We ran PBEsol on wurtzite GaAs in P63mc and found that its volume per atom is 22.7 Å³ per atom. When GaAs (F-43m) is measured, the volume is 22.59 Å³/atom (diffraction).
When ZnCdTe2 in P-4m2, tetragonal is calculated with PBEsol+D3(BJ), the volume per atom is 29.6 Å³ per atom.
When MgPdGeO4 in Imma is calculated with r2SCAN, the volume per atom is 11.3 Å³ per atom.
We ran PBE on NiTi3S6 in R-3, rhombohedral and found that its volume per atom is 17.0 Å³ per atom. As measured, it has a volume of 16.95 Å³/atom (diffraction).
When sodium chloride is calculated with LDA, the volume per atom is 20.6 Å³ per atom. Experimentally, it has a volume of 22.43 Å³/atom (298 K, diffraction).
When LaAl2Ge2 in P-3m1, trigonal is calculated with MACE-MPA-0 (machine-learned potential), the volume per atom is 22.7 Å³ per atom. Experimentally, it has a volume of 22.43 Å³/atom (diffraction).
When KNaSn in P63/mmc, hexagonal is calculated with PBEsol, the volume per atom is 31.1 Å³ per atom.
When Na2TcCl6 in R-3 is calculated with r2SCAN+rVV10, the volume per atom is 23.9 Å³ per atom.
When NaCl-type scandium monosulfide is calculated with PBEsol, the volume per atom is 17.0 Å³ per atom. Measurements on ScS (Fm-3m) find a volume of 17.23 Å³/atom (diffraction).
When dicalcium nitride in R-3m, rhombohedral is calculated with PBEsol, the volume per atom is 23.2 Å³ per atom. In experiments on Ca2N (R-3m), the volume is 24.02 Å³/atom (298 K, diffraction).
When GaIrI6 in F222, orthorhombic is calculated with r2SCAN+D4, the volume per atom is 34.6 Å³ per atom.
When Ga4B9N9S4 in P3m1, trigonal is calculated with r2SCAN+rVV10, the volume per atom is 13.4 Å³ per atom.
When La2CoAlO6 in R-3, rhombohedral is calculated with r2SCAN+U, the volume per atom is 10.9 Å³ per atom.
When rock-salt rubidium chloride in Fm-3m, cubic is calculated with PET-OMAD-S (machine-learned potential), the volume per atom is 35.0 Å³ per atom. Experimentally, RbCl (Fm-3m) has a volume of 35.63 Å³/atom (diffraction).
We ran PBE on ruthenium aluminide in R-3m, rhombohedral and found that its volume per atom is 13.5 Å³ per atom. Measurements on RuAl (Pm-3m) find a volume of 13.39 Å³/atom (diffraction).
We ran PBE on TiMoCoAu in P4mm, tetragonal and found that its volume per atom is 15.0 Å³ per atom.
We ran PBE on Nb4N3 in Pm-3m and found that its volume per atom is 12.0 Å³ per atom.
We ran r2SCAN+U on CaLa2NiO6 in Cmc21, orthorhombic and found that its volume per atom is 15.3 Å³ per atom.
We ran r2SCAN on BaRh2 in Fd-3m and found that its volume per atom is 20.2 Å³ per atom.
When AgLi in I41/amd, tetragonal is calculated with PBE, the volume per atom is 16.4 Å³ per atom. When AgLi (Pm-3m) is measured, the volume is 15.90 Å³/atom (diffraction).
We ran PBE on LaBi3O2S4 in Pmma, orthorhombic and found that its volume per atom is 23.0 Å³ per atom.
When platinum is calculated with PBE, the volume per atom is 15.6 Å³ per atom. Experiment gives Pt (Fm-3m) a volume of 15.09 Å³/atom (diffraction).
When CaMgSn2 in P4/mmm, tetragonal is calculated with PBEsol, the volume per atom is 24.6 Å³ per atom.
We ran PET-OMat-S (machine-learned potential) on Ti3Sb in P63/mmc, hexagonal and found that its volume per atom is 17.9 Å³ per atom. Experiment gives Ti3Sb (Pm-3n) a volume of 17.76 Å³/atom (diffraction).